| crystal | functional | average linear CTE at 300 K (r2SCAN) [×10⁻⁶ K⁻¹] | linear thermal expansivity α averaged from 300 K to 1000 K using the r2SCAN meta-GGA [×10⁻⁶ K⁻¹] | thermodynamic Gruneisen parameter γ_th at T = 300 K from the r2SCAN meta-GGA | r2SCAN thermal pressure coefficient at 300 K [MPa/K] | lab value |
|---|---|---|---|---|---|---|
| B2 iron rhodium | r2SCAN, quasi-harmonic to first order | 8.9 | 9.5 | 1.93 | 5.68 | linear thermal expansion coefficient 9.5 10⁻⁶/K (295 K, measured value quoted from Ibarra and Algarabel) |